We ran r2SCAN on tetragonal lithium oxide (space group P4₂/mnm) and found that its average self-force constant of Li is 96 N/m and its average self-force constant of O is 158 N/m.
Experimentally, AlN (F-43m) has a smallest direct gap of 5.93 eV (film, spectroscopic ellipsometry). We ran rSCAN on rhombohedral aluminum nitride (space group R3m) (+1.6% uniaxial strain along [0001], other dimensions held) and found that its calculated direct band gap is 4.805 eV.
We ran r2SCAN on monoclinic gallium aluminum nitride GaAl₃N₄ (space group Pm) and found that its bulk modulus is 208 GPa.
When a cadmium antisite on the aluminum site in tetragonal silver cadmium aluminum oxide AgCd₂AlO₄ (space group I4̄2m) is calculated with r2SCAN with HSE06 band edges, the ε(0/-) − E_v is 1.07 eV and the E_c − ε(0/-) is 0.29 eV.
When Ta2NbFe3 (space group P4/mmm) is calculated with r2SCAN, the V_zz(Ta) is 0.68 ×10²¹ V/m², the asymmetry parameter of the electric field gradient at Ta is 0.00, the magnitude of the Ta quadrupole coupling constant is 52.0 MHz, the highest pure quadrupole resonance frequency of tantalum is 11.1 MHz, the V_zz(Nb) is -0.49 ×10²¹ V/m² and the asymmetry parameter of the electric field gradient at Nb is 0.00.
When trigonal MgSb₄Te₇ (space group P3̄m1) is calculated with optB86b-vdW, the mass per unit volume is 6.14 g/cm³ and the decomposition energy (negative if stable) is 2 meV per atom.
When tetragonal yttrium ruthenium indium carbide Y₂RuInC (space group P4/mmm) is calculated with r2SCAN, the elastic stiffness constant C11 is 199 GPa, the elastic stiffness constant C12 is 26.8 GPa, the elastic stiffness constant C13 is 72.2 GPa, the elastic stiffness constant C33 is 328 GPa, the elastic stiffness constant C44 is 56.2 GPa and the elastic stiffness constant C66 is 25.9 GPa.
When cubic Ga₄Sb₃As (space group P4̄3m) is calculated with r2SCAN+rVV10 and r2SCAN, the piezoelectric stress coefficient e_33 maximized over crystal orientation is 0.30 C/m², the maximum longitudinal piezoelectric coefficient d_33* is 3.2 pC/N, the maximum shear piezoelectric response d_shear is 5.5 pC/N, the absolute hydrostatic piezoelectric constant d_h is 0.0 pC/N, the piezoelectric voltage constant g_33 maximized over crystal orientation is 21.6 mV m/N and the maximum thickness-mode electromechanical coupling coefficient k_t² is 0.5 %.
When C8H21Cl2NOPdS2 (space group P-1) is calculated with r2SCAN + spin-orbit coupling, the valence-band spin splitting Δ_v is 0.00 meV, the valence-band spin-splitting strength α_v is 0.00 eV Å, the energy separation of the spin-split conduction bands is 0.00 meV and the CB spin-splitting coefficient α is 0.00 eV Å.
When hydrogen in an interstitial position in tetragonal strontium gold sulfide SrAu₂S₂ (space group I4₁/amd) (in the growth that favours it most) is calculated with r2SCAN+rVV10 with HSE06 band edges, the formation energy in the +1 charge state with the Fermi level at the valence band maximum is 0.43 eV and the formation energy in the -1 charge state with the Fermi level at the valence band maximum is 3.62 eV.
When Sr2PdPt3Sb4 (space group P-4m2) is calculated with r2SCAN, the unscreened plasma frequency is 3.89 eV, the √⟨v_F²⟩ is 5.32 ×10⁵ m/s, the resistivity–mean free path product (ρλ) is 20.1 ×10⁻¹⁶ Ω m², the min. plasma freq. is 3.00 eV, the Drude plasma energy (maximum over directions) is 4.26 eV and the resistivity scaling figure of merit ρλ for the best axis is 16.3 ×10⁻¹⁶ Ω m².
When rhombohedral CdIn₄As₄S (space group R3m) (at 600 K) is calculated with r2SCAN+rVV10, the single-grain lattice thermal conductivity κ_l (a axis, 100 nm grain) is 3.3 W/(m·K), the lattice contribution to the thermal conductivity along b within one grain of size 100 nm is 3.3 W/(m·K) and the lattice thermal conductivity κ_L of an individual 100 nm crystallite along the c axis is 2.3 W/(m·K).
We ran r2SCAN and HSE06 on brannerite-type copper metavanadate (space group C2/m) and found that its highest infrared-active longitudinal optical mode frequency is 988 1/cm.
We ran r2SCAN on tetragonal barium lanthanum copper oxide BaLaCu₂O₅ (space group P4/mmm) and found that its unscreened plasma frequency is 0.58 eV, its √⟨v_F²⟩ is 1.66 ×10⁵ m/s, its resistivity–mean free path product (ρλ) is 258 ×10⁻¹⁶ Ω m², its min. plasma freq. is 0.19 eV, its Drude plasma energy (maximum over directions) is 0.70 eV and its resistivity scaling figure of merit ρλ for the best axis is 181 ×10⁻¹⁶ Ω m².
When a crystalline chromium/amorphous hafnium oxide gate stack, interfacial oxygen 7 nm⁻² is calculated with r2SCAN with HSE06 band edges (remark: a learned potential made the glass; doubtful), the hole barrier height is 3.41 eV.
We ran HSE06 on rhombohedral BaB₂S₄(101̄4) (space group R3̄c) (outermost layer S, subsurface Ba, from the bulk band edges) and found that its VBM depth below vacuum is 6.72 eV.